First-principles data

Ba2ZnSi2O7 (C2/c) by an estimate of Ce³⁺'s light (r2SCAN+U ΔSCF and a learned potential's force constants, scaled to measurement) -> estimated energy of Ce³⁺'s 5d-4f emission 3.62 eV
LaCuOS (P4/nmm) by an estimate of Ce³⁺'s light (r2SCAN+U ΔSCF and a learned potential's force constants, scaled to measurement) -> estimated energy of Ce³⁺'s 5d-4f emission 2.48 eV
BaThO3 (Pnma), site: Th by an estimate of Ce³⁺'s light (r2SCAN+U ΔSCF and a learned potential's force constants, scaled to measurement) -> estimated energy of Ce³⁺'s 5d-4f emission 2.65 eV
YAG (Y3Al5O12) (Ia-3d) by an estimate of Ce³⁺'s light (r2SCAN+U ΔSCF and a learned potential's force constants, scaled to measurement) -> estimated energy of Ce³⁺'s 5d-4f emission 2.41 eV
LaLuI6 (R3) by an estimate of Ce³⁺'s light (r2SCAN+U ΔSCF and a learned potential's force constants, scaled to measurement) -> estimated energy of Ce³⁺'s 5d-4f emission 3.05 eV
CaLaMgPN4 (I-4) by an estimate of Ce³⁺'s light (PBEsol ΔSCF and a learned potential's force constants, scaled to measurement) -> estimated energy of Ce³⁺'s 5d-4f emission 2.16 eV
Li2Ba2Mg2Al2GeSiN8 (P1) by an estimate of Ce³⁺'s light (PBEsol ΔSCF and a learned potential's force constants, scaled to measurement) -> estimated energy of Ce³⁺'s 5d-4f emission 2.17 eV
KSr2Si4O10F (P-1) by an estimate of Ce³⁺'s light (r2SCAN+U ΔSCF and a learned potential's force constants, scaled to measurement) -> estimated energy of Ce³⁺'s 5d-4f emission 3.21 eV
Li6BaCa3P2N8 (P21/c) by an estimate of Ce³⁺'s light (r2SCAN+U ΔSCF and a learned potential's force constants, scaled to measurement) -> estimated energy of Ce³⁺'s 5d-4f emission 1.15 eV